Fr4AuCl3 (space group No. 65) | hybrid DFT (HSE06) | theoretical band gap 3.63 eV
Y2Fe5C4 (space group No. 69) | hybrid DFT (HSE06) | theoretical band gap 0.00 eV
rock salt zirconium monosulfide (space group No. 225) | hybrid DFT (HSE06) | theoretical band gap 0.00 eV; vs measured: band gap 0 eV (NaCl type, a metal, no gap)
Zn3In2S6 (space group P3m1), on the r2SCAN+rVV10 structure | HISS | theoretical band gap 1.06 eV; vs measured: band gap 2.8 eV (optical absorption)
Sr3PbO4 (space group Amm2), +4.5% biaxial strain in the (100) plane | MGGAC | theoretical band gap 2.44 eV
BaAl4Sb2O12 (space group No. 87) | hybrid DFT (HSE06) | theoretical band gap 5.46 eV
CdPb4Se5 (space group No. 139), (110) plane strained biaxially by +1% | DD-PBE0 | theoretical band gap 0.64 eV
LaFe2Zn2C (space group No. 123) | PBEsol+DMFT | theoretical band gap 0.00 eV